{"compound": "LiAsF6", "space_group": "R-3, #148", "method": "HSE06 hybrid DFT", "calculated band gap E_g [eV]": 8.38}
{"compound": "Er2Ba2O5", "space_group": "C2/m, #12", "system": "under biaxial strain of +2.25% in the (010) plane, other dimensions fixed", "method": "r2SCAN meta-GGA", "calculated band gap E_g [eV]": 2.75}
{"compound": "Ba3B2Ti3O12", "space_group": "P-62m, #189", "method": "optB88-vdW", "calculated band gap E_g [eV]": 2.23}
{"compound": "Ga2Se3", "space_group": "I4_1md, #109", "system": "ε_biax = -1.2% in the (001) plane", "method": "DFT (PBEsol)", "calculated band gap E_g [eV]": 1.72, "experimental value": "unstrained Ga2Se3 (phase not stated): band gap = 1.9 eV"}
{"compound": "NaTaN2", "space_group": "R-3m", "method": "HSE06 hybrid DFT", "calculated band gap E_g [eV]": 2.24}
{"compound": "EuB2O4", "space_group": "C2/c, #15", "method": "HSE06 hybrid DFT", "calculated band gap E_g [eV]": 3.22}
{"compound": "Zr4C2BiSb", "space_group": "P-6m2, #187", "method": "r2SCAN meta-GGA", "calculated band gap E_g [eV]": 0.00}
{"compound": "L12 Pd3Au", "space_group": "Pm-3m, #221", "method": "HISS", "calculated band gap E_g [eV]": 0.00}
{"compound": "Al2NiCsSi", "space_group": "P4/nmm, #129", "method": "r2SCAN+rVV10", "calculated band gap E_g [eV]": 0.00}
{"compound": "Ag15AuIn4", "space_group": "P4/mmm", "method": "r2SCAN meta-GGA", "calculated band gap E_g [eV]": 0.00}
{"compound": "NbSeSH", "space_group": "R3m, #160", "system": "1:1 superlattice", "method": "rVV10", "calculated band gap E_g [eV]": 1.36}
{"compound": "SnZrSe3", "space_group": "Pnma, #62", "method": "r2SCAN+rVV10", "calculated band gap E_g [eV]": 0.88, "experimental value": "band gap = 1.07 eV (orthorhombic needle-like phase, powder, diffuse reflectance)"}